Computed values

With r²SCAN, we obtain for Sc2BiSe (#166) a theoretical band gap of 0.0 eV.
With HSE06, we obtain for Zn3Ga2Se6 (#146) a theoretical band gap of 2.2 eV.
Calculations on Pb3O4 (lead tetroxide) (#55) with GW (G0W0@r²SCAN) yield a theoretical band gap of 2.2 eV. In experiments on Pb3O4 (P42/mbc), the band gap is 2.1 eV (powder, optical).
With mBEEF, we obtain for Hg7STe6 (#119) a theoretical band gap of 0.0 eV.
Calculations on the (0001) face of VNi3 (#194) (8.2 Å thin film) with r²SCAN+rVV10 yield a theoretical band gap of 0.0 eV.
With PBEsol, we obtain for the (100) surface of RbCrCl3 (C2/c) (12.0 Å film) (remark: not the ground state) a theoretical band gap of 0.5 eV.
Calculations on SrCaMo2O8 (I-4m2) with HSE06 yield a theoretical band gap of 5.4 eV.
Calculations on YZr2Al6 (#191) with r²SCAN yield a theoretical band gap of 0.0 eV.
With SCAN+rVV10, we obtain for AgCuGa2Se4 (#121) a theoretical band gap of 0.0 eV.
With HSE06, we obtain for LiScPdGe (#215) a theoretical band gap of 0.0 eV.
Calculations on ordered Cs0.5K0.5CaAs (#99) with MVS yield a theoretical band gap of 2.2 eV.
With WC, we obtain for alpha-TeO2 (P41212) (-1% biaxial strain in the (110) plane) a theoretical band gap of 2.8 eV. Experiment gives unstrained TeO2 (α, P41212) an optical gap of 3.75 eV.